Within r²SCAN + spin-orbit coupling, RbSrBr3 (space group #148) is found to have a r2SCAN gap with the coupling of 5.10 eV.
Ni2CuSn (space group I4/mmm) was studied in r²SCAN+rVV10, where its volume equals 12.8 Å³ per atom. Measurements on Ni2CuSn (Fm-3m) find a volume of 13.05 Å³/atom (diffraction).
CuPtGaO4 (space group Imma) was studied in r2SCAN meta-GGA, where its nearest neighbours (Ga–O) equals 1.99 Å, its nearest neighbours (Cu–O) equals 2.04 Å and its nearest neighbours (Pt–O) equals 2.05 Å.
Within r²SCAN+rVV10, a P21/m Ir4Si5(001)/R-3m LaSb5O12(10-11) junction is found to have a shortest distance across of 1.63 Å and an interface dipole of -0.0790 eV.
Within r²SCAN+rVV10, La2I5 (space group #11) (remark: without LO-TO splitting) is found to have a highest zone-center phonon of 151 cm⁻¹.
Within r2SCAN meta-GGA, Gd2ReC2 (space group #62) is found to have a sizes of spin moments (with spin-orbit coupling, Gd) of 6.98 μB.
Na2Ho2B2TeO10 (space group P21/c) was studied in r²SCAN shifted to the HSE06 gap, where its refractive index at long wavelengths equals 1.75, its electronic permittivity equals 3.07, its refractive index at 589 nm equals 1.77, its birefringence at long wavelengths equals 0.018, its birefringence at 589 nm equals 0.018 and its Abbe number equals 51.
Within HSE06 hybrid DFT, GeS2 (space group #122) ((100) biaxial strain, ε_∥ = +2%, ε_⊥ = 0) (remark: doubtful) is found to have an electron effective mass of 0.52 electron masses.
CuAl7 (space group #2) (in the AgAl7 lattice) was studied in DFT-LDA, where its calculated band gap equals 0.00 eV.
C10H12IN3 (space group P-1) was studied in r²SCAN+rVV10, where its field gradient Vzz (I) equals -1.91 ×10²¹ V/m², its field gradient's asymmetry (I) equals 0.78, its quadrupole coupling size (I) equals 31.8 MHz and its highest NQR line (I) equals 8.70 MHz.
YScTi2Ge2 (space group P4mm) was studied in r2SCAN meta-GGA, where its mean spins with what they induce (Sc) equals 0.75 μB and its mean spins with what they induce (Ti) equals 0.86 μB.
Ba3NTe (space group Cmcm) was studied in r2SCAN meta-GGA (remark: the magnetic order is undecided), where its largest atomic moment equals 0.07 μB, its magnetisation equals 0.05 T and its size of the spin polarisation at Fermi level equals 38 %.
BPSe4 (space group #82) was studied in HSE06 + spin-orbit coupling, where its undoped Seebeck coefficient (a, 900 K) equals 254 μV/K.
Ag2MgSiSe4 (space group #82) was studied in a fit to the RPA's screening (on r²SCAN's bands), where its inverse range of the screening equals 1.20 Å⁻¹.
C14H14O7Zn (space group #4) was studied in r²SCAN+rVV10, where its bulk modulus equals 20 GPa.
Ba2HfMoO6 (space group #139) was studied in r²SCAN+U, where its calculated band gap equals 0.80 eV.